At the r2SCAN shifted to the HSE06 gap level, moganite-type AlO4P shows a refractive index extrapolated to infinite wavelength of 1.52, an optical permittivity ε_opt of 2.30, a refractive index at a wavelength of 589 nm of 1.53, a birefringence in the long-wavelength limit of 0.003, an optical birefringence at 589 nm of 0.003 and a νd of 91. As measured, AlO4P (P3221) has an electronic permittivity of 2.32 (in the basal plane, optical value quoted from Weber's handbook). As measured, AlO4P (berlinite, P3121) has a refractive index of 1.524 (at 589 nm).
According to r2SCAN + SOC, electrons in BaNb2O6 (space group C2221) has a Seebeck coefficient (1e+18 cm⁻³ doping, 900 K) of -774 uV/K, a Seebeck coefficient (1e+19 cm⁻³ doping, 900 K) of -576 uV/K, a Seebeck coefficient (1e+20 cm⁻³ doping, 900 K) of -377 uV/K and a Seebeck coefficient (1e+21 cm⁻³ doping, 900 K) of -177 uV/K.
According to r2SCAN meta-GGA, NaHgAs (sodium mercury arsenide) (space group Pnma) has a mass per unit volume of 7.14 g/cm^3, an energy relative to competing phases of 22 meV/atom, a cohesive energy of the solid of 1.80 eV per atom and a Fermi-level density of states of 0.05 per eV per atom.
According to r2SCAN meta-GGA, Ti4RhPd intermetallic (space group Cmmm) has a reflectivity at 450 nm of 56 %, a reflectivity at 550 nm of 62 %, a reflectivity at 633 nm of 62 % and a reflectivity at 650 nm of 61 %.
At the r2SCAN meta-GGA level, a fergusonite LuNbO4(010) slab shows an E_surf of 0.8 J m-2.
At the r2SCAN shifted to the HSE06 gap level, TlAgIrF6 (space group C2) shows a calculated absorption onset energy minus bandgap of 0.08 eV, an optical absorption edge at 10 μm⁻¹ (direct transitions only) of 2.07 eV, a 589 nm absorption coefficient due to k-conserving transitions of 13 per μm and a maximum theoretical PV efficiency for a 0.5-micrometer-thick absorber (direct absorption only) of 11.2 %.
At the r2SCAN with hybrid band edges level, GaN with an amorphous B0.9Ba0.1O1.45 overlayer (remark: a learned potential made the glass; this method failed a lab check: barrier for electrons) shows a CBO (B0.9Ba0.1O1.45 relative to GaN) of 3.64 eV.
At the r2SCAN+rVV10 level, P63/mmc Zr(0001) on I4/mcm SrS2(112) shows a minimum distance across the interface d_min of 2.50 Å and an interfacial dipole energy of 1.77 eV.
At the r2SCAN + SOC level, holes in PbS (space group Cmcm) (remark: The undoped crystal's own electrons and holes change the coefficient by 10 μV/K or more up to 10¹⁸ per cm³ at 900 K, and the second set's often at heavier doping and lower temperature too. Those values hang on the gap, and on giving electrons and holes the same relaxation time. r2SCAN usually makes a gap too narrow. HSE06 gives these bands a gap of 1.29 eV) shows a Seebeck coefficient (1e+18 cm⁻³ doping, 900 K) of 621 uV/K, a Seebeck coefficient (1e+19 cm⁻³ doping, 900 K) of 461 uV/K, a Seebeck coefficient (1e+20 cm⁻³ doping, 900 K) of 272 uV/K and a Seebeck coefficient (1e+21 cm⁻³ doping, 900 K) of 127 uV/K.
According to DFT (PBEsol), As-site Te (Te_As) in AsGa6P4Sb (space group Pm) (1 out of 4) (remark: doubtful) has a substitution energy E_sub of 1.0 eV.
According to r2SCAN meta-GGA, the (11-20) surface of CuTiGe (space group P63mc) (8.1 Å film) has an E_surf of 1.7 J m-2.
At the r2SCAN meta-GGA level, CaScAg2 intermetallic (space group P4/mmm) shows a g(EF) of 0.76 per eV per atom.
According to HSE03, Pd3Al intermetallic (space group Cmmm) (remark: doubtful) has a mean carrier speed at the Fermi energy of 5.128 10⁵ m/s.
At the HSE06 hybrid DFT level, N on S's site in CuSbS3 (space group R-3) shows a (-1/0) acceptor level above the valence band of 0.26 eV and a (-1/0) acceptor level below the conduction band of 0.61 eV.
At the r2SCAN meta-GGA level, CdGe3Li6S4Se4Te2 (space group C2) shows a mean atomic volume of 24 Å³/atom.
According to r2SCAN meta-GGA, Rh2PtIn intermetallic (space group I4/mmm) has a local magnetic moment on Rh of 0.32 μ_B and a local magnetic moment on Pt of 0.25 μ_B.
According to r2SCAN meta-GGA, Y5ScN6 (space group C2/m) (at 300 K) has a grain-interior phonon thermal conductivity parallel to a at 100 nm grain size of 5.4 W/(m K), a lattice thermal conductivity along the b axis within a single 100 nm grain of 5.2 W/(m K) and a lattice contribution to the thermal conductivity along c within one grain of size 100 nm of 5.4 W/(m K).
At the r2SCAN with HSE06 band edges level, Hf5Si3/Si(110) (remark: this method failed its lab check) shows a φBn of 0.45 eV and a φBp of 0.67 eV.
At the r2SCAN with HSE06 band edges level, Sr-site La (La_Sr) in Sr2CoTaO6 (strontium cobalt tantalum oxide) (space group Fm-3m) (remark: further charges may be stable) shows a zero-phonon line energy E_ZPL for capture of a hole by the defect with charge 0 of 3.57 eV, a lattice relaxation energy for hole capture by the 0 charge state of 0.68 eV, an average vibrational quantum for hole capture by a center of charge 0 of 91 meV, a lower-bound estimate of the Huang–Rhys parameter S for hole trapping in charge state 0 of 7.4, a crossing-point barrier for nonradiative multiphonon hole capture by the center in charge state 0 of 3.10 eV and a peak photon energy emitted if hole capture by the 0 charge state is radiative of 2.90 eV.
According to r2SCAN+rVV10, Ac2Br2Ge (space group P-3m1) has an in-plane (ab) electron effective mass of 0.31 m0 and an effective electron mass in the c direction of 0.74 m0.
At the r2SCAN meta-GGA level, Zr5ZnBi3 intermetallic (space group P63/mcm) shows an interband ε2 at 0.5 eV of 61, an interband ε2 at 0.75 eV of 42, an interband ε2 at 1 eV of 36, an interband ε2 at 1.25 eV of 30, an interband ε2 at 1.5 eV of 26 and an interband ε2 at 2 eV of 19.
According to r2SCAN meta-GGA, Y3Ni7Si2 (yttrium nickel silicide) (space group R-3m) has a g(EF) of 0.71 per eV per atom.
At the r2SCAN+rVV10 level, CePtBi intermetallic (space group F-43m) (for T = 600 K) shows a median heat-carrier MFP of 13 nm, a median group velocity vg of the heat carriers of 1.7 km s⁻¹ and a τ_median of heat-conducting phonons of 5.5 ps.
At the r2SCAN meta-GGA level, Hf2VS4 (hafnium vanadium sulfide) (space group C2/m) shows a volume scaling exponent of the magnetic moment of 1.03 and a bulk modulus of 86.4 GPa.
According to HSE06 hybrid DFT, C30H34O2 (space group P-1) has a calculated bandgap of 4.0 eV.
According to HSE12s, ScAu6Zn intermetallic (space group C2/m) (ordered, space group C2/m) (remark: doubtful: it includes the strain energy of another functional's geometry) has a ΔE vs. P4/mmm order of 2.246 meV/atom.
At the r2SCAN meta-GGA level, CaI3Li3Te (space group Pm) shows a compression modulus of 13 GPa.
According to HSE06 hybrid DFT, Al2O3 (space group Pbcn) has a calculated direct band gap of 7.50 eV and a calculated energy gap including spin-orbit interaction of 7.49 eV. Experiment gives Al2O3 (alpha (corundum), R-3c) an optical gap of 8.7 eV (optical absorption). Experiment gives Al2O3 (α, R-3c) a band gap of 8.8 eV (300 K).
According to r2SCAN+rVV10, Ba2Ce3S8 (space group C2/m) has an EFG Vzz (Ba) of -4.11 ×10²¹ V/m², an EFG asymmetry parameter η at the Ba site of 0.18, a magnitude of the Ba quadrupole coupling constant of 23.4 MHz and a highest nuclear quadrupole resonance frequency of barium of 11.8 MHz.
According to r2SCAN meta-GGA, Ra2Sr2Sb2O (space group I4/mmm) has a r2SCAN gap without SOC of 0.89 eV.
According to DFT (PBEsol), Ca2Al2O5 (calcium aluminum oxide) (space group Immm) has a mean atomic volume of 17 Å³/atom.
According to DD-RSH-CAM, an O-site vacancy (V_O) in Cs3IO5 (space group Cmcm) (8g site at (0.19, 0.75, 0.25)) (remark: further charges may be stable) has a (+1/+2) double donor level above the valence band of 2.26 eV, a (+1/+2) double donor level below the conduction band of 4.31 eV, a (0/+1) donor level above the valence band of 3.44 eV and a (0/+1) donor level below the conduction band of 3.13 eV.